Computed values

* SrCaMg4Sb4 [C2/m]: DFT-PBEsol (remark: doubtful) direction-averaged optical dielectric constant 10.56, polarization-averaged long-wavelength refractive index 3.249
* Cs3LiF4 [Pm-3m]: DFT-PBE direction-averaged optical dielectric constant 2.232, polarization-averaged long-wavelength refractive index 1.494, optical anisotropy Δn (n_e − n_o) 0.000
* cubic Na3AgBr4 [Pm-3m, No. 221]: DFT-PBEsol direction-averaged optical dielectric constant 3.803, polarization-averaged long-wavelength refractive index 1.950, optical anisotropy Δn (n_e − n_o) 0.000
* rhombohedral Li2TaNbO6 [R-3, No. 148]: DFT-PBEsol direction-averaged optical dielectric constant 5.906, polarization-averaged long-wavelength refractive index 2.430, optical anisotropy Δn (n_e − n_o) 0.110
* rutile TiO2: DFT-PBE direction-averaged optical dielectric constant 7.924, polarization-averaged long-wavelength refractive index 2.815 [experiment: electronic permittivity 6.34 (average over crystal directions), refractive index 2.76 (rutile, average)]
* MgZnSe2 [R-3m]: DFT-PBEsol (remark: doubtful) direction-averaged optical dielectric constant 9.153, polarization-averaged long-wavelength refractive index 3.025
* tetragonal Zn3STe2 [I-4m2, No. 119]: DFT-PBEsol (remark: doubtful) direction-averaged optical dielectric constant 8.366, average κ_L at 300 K 9.692 W/m·K, κ_L (⊥ c, 300 K) 10.65 W/m·K, average κ_L at 300 K (isotopically pure) 10.06 W/m·K, polarization-averaged long-wavelength refractive index 2.892
* cubic Rb3NaBr4 [Pm-3m, No. 221]: DFT (LDA) direction-averaged optical dielectric constant 2.790, polarization-averaged long-wavelength refractive index 1.670, optical anisotropy Δn (n_e − n_o) 0.000
* tetragonal HfO2: DFT-PBEsol direction-averaged optical dielectric constant 5.133, polarization-averaged long-wavelength refractive index 2.266, optical anisotropy Δn (n_e − n_o) -0.105 [experiment: HfO2 (phase not stated): electronic permittivity 4 (refractive index squared), refractive index 1.95 (infrared)]
* trigonal Al2InN3 [P-3m1, No. 164], cell parameters taken from Sc2InN3: DFT-PBEsol (remark: doubtful) direction-averaged optical dielectric constant 8.571, polarization-averaged long-wavelength refractive index 2.928
* orthorhombic Na2LiF3 [Immm, No. 71]: DFT-PBEsol direction-averaged optical dielectric constant 1.940, polarization-averaged long-wavelength refractive index 1.393
* cubic Na3LiO2 [Pn-3m, No. 224]: DFT-PBEsol direction-averaged optical dielectric constant 3.151, polarization-averaged long-wavelength refractive index 1.775, optical anisotropy Δn (n_e − n_o) 0.000
* NaLi3I4 [Pm-3m]: DFT-PBE direction-averaged optical dielectric constant 3.857, polarization-averaged long-wavelength refractive index 1.964, optical anisotropy Δn (n_e − n_o) 0.000